Laboratory data

| formula | cell volume V [Å³], lab-measured |
|---|---|
| TcO3F (P21/c, Z = 4, 158 K, diffraction) | 268 |